Computed values

[r²SCAN+rVV10] glassy 35.5Al2O3–55.1SiO2–9.4B2O3 (mol%) (remark: a learned potential made the glass): gravimetric density = 2.602 g/cc, modulus of elasticity = 86.964 GPa, ⟨CN_cation⟩ = 4.068, mean nearest-neighbour bond distance = 1.690 Å, formation energy relative to the pure elements = -2.987 eV/atom
[r2SCAN] ScGaO3 (C2/m, #12): volumetric mass density = 4.59 g/cc, energy relative to competing phases = 0 meV atom⁻¹, cohesive energy (E_coh) = 6.05 eV/atom
[r2SCAN] VWCr2 (Fm-3m, #225): volumetric mass density = 10.7 g/cc
[r²SCAN+U] CsV2MoO8 (P-1, #2): volumetric mass density = 3.48 g/cc
[r2SCAN] AlBO3 (Pna21, #33): volumetric mass density = 3.50 g/cc, energy relative to competing phases = 74 meV atom⁻¹, cohesive energy (E_coh) = 6.55 eV/atom
[r2SCAN] melt-quenched amorphous Fe69B26Cr5 (remark: a learned potential made the glass): gravimetric density = 7.181 g/cc, mean coordination = 12.18, mean nearest-neighbour bond distance = 2.444 Å, formation energy relative to the pure elements = 0.018 eV/atom
[r²SCAN+rVV10] Cd3ZnTe4 (P-43m, #215): volumetric mass density = 5.77 g/cc, energy relative to competing phases = 8 meV atom⁻¹, cohesive energy (E_coh) = 2.47 eV/atom
[r2SCAN] Sc3Au2Zn4 (C2/m, #12): volumetric mass density = 8.307 g/cc, mean nearest-neighbor separation = 2.656 Å, unit cell dimension a = 9.892 Å, lattice parameter b = 4.400 Å, length of lattice vector c = 8.254 Å, interaxial angle β in the conventional cell = 118.4 deg
[a learned potential] glassy Si0.6Al0.32Y0.08O1.543N0.171: specific mass = 2.733 g/cc, number density = 74.828 atoms/nm³, ⟨CN_cation⟩ = 4.267
[r2SCAN] η-MgZn2: volumetric mass density = 5.36 g/cc, energy relative to competing phases = -21 meV atom⁻¹, cohesive energy (E_coh) = 1.72 eV/atom, density of states at the Fermi level = 0.21 per eV per atom; vs experiment: MgZn2 (η', distorted Ni2In (B8_2) type, P21/m): density = 4.34 g/cm³ (density from lattice constants, precipitate in Al-Zn-Mg alloy, electron diffraction)
[r²SCAN+rVV10] glassy 67SiO2–11.7Al2O3–21.2CaO (mol%) (remark: a learned potential made the glass): gravimetric density = 2.618 g/cc, modulus of elasticity = 82.389 GPa, ⟨CN_cation⟩ = 4.482, mean nearest-neighbour bond distance = 1.868 Å, formation energy relative to the pure elements = -3.099 eV/atom
[r2SCAN] melt-quenched amorphous Co47Fe34B19 (remark: a learned potential made the glass): gravimetric density = 7.934 g/cc, mean coordination = 12.315, mean nearest-neighbour bond distance = 2.441 Å, formation energy relative to the pure elements = 0.005 eV/atom
[r2SCAN] Ca4MgTe3Se2 (C2/m, #12): volumetric mass density = 4.18 g/cc, energy relative to competing phases = 60 meV atom⁻¹, cohesive energy (E_coh) = 4.05 eV/atom
[r2SCAN] Ba2AgC (C2/m, #12): volumetric mass density = 4.23 g/cc, energy relative to competing phases = 48 meV atom⁻¹, cohesive energy (E_coh) = 3.78 eV/atom, density of states at the Fermi level = 0.58 per eV per atom
[r2SCAN] Os2VAl (Fm-3m, #225): volumetric mass density = 14.12 g/cc, cohesive energy (E_coh) = 6.70 eV/atom, density of states at the Fermi level = 0.165 per eV per atom
[r²SCAN+rVV10] LaYSiS5 (P21/c, #14): volumetric mass density = 3.94 g/cc, energy relative to competing phases = -14 meV atom⁻¹, cohesive energy (E_coh) = 5.48 eV/atom
[r2SCAN] W32Mo2N35 (Cmmm, #65): volumetric mass density = 13.74 g/cc, energy relative to competing phases = 35 meV atom⁻¹, cohesive energy (E_coh) = 6.74 eV/atom, density of states at the Fermi level = 0.26 per eV per atom
[r2SCAN] Gd4O5 (I4cm, #108): volumetric mass density = 7.42 g/cc, energy relative to competing phases = 30 meV atom⁻¹, cohesive energy (E_coh) = 6.78 eV/atom
[r2SCAN] Ti2TcBe (P4/mmm): volumetric mass density = 6.04 g/cc, energy relative to competing phases = 20 meV atom⁻¹, cohesive energy (E_coh) = 5.24 eV/atom, density of states at the Fermi level = 0.66 per eV per atom
[r2SCAN] Ag16Cu8ReP7Se32 (P1, #1): volumetric mass density = 5.83 g/cc, energy relative to competing phases = 34 meV atom⁻¹, cohesive energy (E_coh) = 3.12 eV/atom, density of states at the Fermi level = 0.00 per eV per atom
[r²SCAN+rVV10] PmMgIn2 (P4/mmm): volumetric mass density = 6.72 g/cc, energy relative to competing phases = -44 meV atom⁻¹, density of states at the Fermi level = 0.29 per eV per atom
[r2SCAN] augelite (Al2(PO4)(OH)3): volumetric mass density = 2.68 g/cc; vs experiment: density = 2.696 g/cm³ (augelite, measured specific gravity)
[r2SCAN] tr3-CaSi2: volumetric mass density = 2.374 g/cc, mean nearest-neighbor separation = 2.640 Å, unit cell dimension a = 3.837 Å, length of lattice vector c = 15.84 Å, average nearest-neighbor distance at the 7-coordinate Si site = 2.806 Å; vs experiment: a = 3.825, c = 15.882 Å (3-layer polytype, powder X-ray diffraction); CaSi2 (hexagonal, R-3m): density = 2.456 g/cm³
[r2SCAN] Na2NbF7 (C2/c, #15): volumetric mass density = 3.47 g/cc, energy relative to competing phases = 4 meV atom⁻¹, cohesive energy (E_coh) = 4.77 eV/atom